| crystal | space group | case | expt. | theory | atomic volume [Å³/atom] |
|---|---|---|---|---|---|
| Sn1 Te3 | P4/mmm | - | - | DFT (r2SCAN) | 32.4 |
| Hf1 Mo1 S1 Se1 Te2 | P-3m1 | - | - | rev-vdW-DF2 | 24.5 |
| dhcp Pd | P6<sub>3</sub>/mmc | -1.6% strain applied along the [11-20] axis | unstrained Pd (Fm-3m): volume = 14.71 Å³/atom (diffraction) | MEAM (force field) | 14.7 |
| Fe7Ni5 | P4/mmm | - | - | DFT (r2SCAN) | 11.3 |
| ordered Hf<sub>2</sub>Sn<sub>0.5</sub>Ge<sub>0.5</sub> | P4/mcc | - | - | DFT (r2SCAN) | 20.6 |
| rhombohedral LaWN<sub>3</sub> | - | - | - | DFT (r2SCAN) | 13.0 |
| Se2 Te1 | C2 | - | - | r²SCAN+D4 | 29.3 |
| Fe3 Nb2 Sn2 | R3m | - | - | PET-OMat-S (machine-learned potential) | 16.0 |
| Be1 Cd1 Te4 Zn2 | Cm | - | - | DFT (r2SCAN) | 28.6 |
| Rh3 V1 | Pm-3m | - | volume = 13.66 Å³/atom (diffraction) | DFT (r2SCAN) | 13.4 |
| CuInHfS3 | Cmcm | - | - | DFT (r2SCAN) | 21.0 |
| Br4 Cs1 Fe1 Rb1 | P-1 | - | - | r²SCAN+U+rVV10 | 35.6 |